Computed values

Calculations on Ac$_2$MgRhO$_6$ (P2$_1$/c) with r2SCAN yield a site-resolved magnetic moment (Rh) of 0.52 Bohr magnetons.
Calculations on ordered Ta$_{0.5}$Nb$_{0.5}$FeB (Amm2) with r2SCAN yield a site-resolved magnetic moment (Ta) of -0.14 Bohr magnetons and a site-resolved magnetic moment (Nb) of -0.18 Bohr magnetons.
With r2SCAN+rVV10, we obtain for NiTeSe$_4$ (C2/m) a site-resolved magnetic moment (Ni) of 0.30 Bohr magnetons.
With r2SCAN, we obtain for Zr$_2$Co$_3$Al (P6$_3$/mmc) a site-resolved magnetic moment (Zr) of -0.10 Bohr magnetons.
With r2SCAN, we obtain for LuFe$_4$Ge$_2$ (P4$_2$/mnm) a site-resolved magnetic moment (Lu) of -0.13 Bohr magnetons, a site-resolved magnetic moment (Fe) of 2.66 Bohr magnetons and a site-resolved magnetic moment (Ge) of -0.07 Bohr magnetons. Experiment gives LuFe4Ge2 (P42/mnm) an ordered moment of 0.44 μB (for Fe, in the low-temperature orthorhombic phase, by neutron diffraction).
With r2SCAN, we obtain for La$_2$MgAl$_2$ (Cmmm) a site-resolved magnetic moment (La) of 0.04 Bohr magnetons.
With r2SCAN, we obtain for WNi14Cu (P4/mmm) a site-resolved magnetic moment (W) of -0.07 Bohr magnetons and a site-resolved magnetic moment (Cu) of 0.03 Bohr magnetons.
With r2SCAN+rVV10, we obtain for Y$_8$GeSb$_5$ (I$\bar{4}$) a site-resolved magnetic moment (Ge) of -0.07 Bohr magnetons.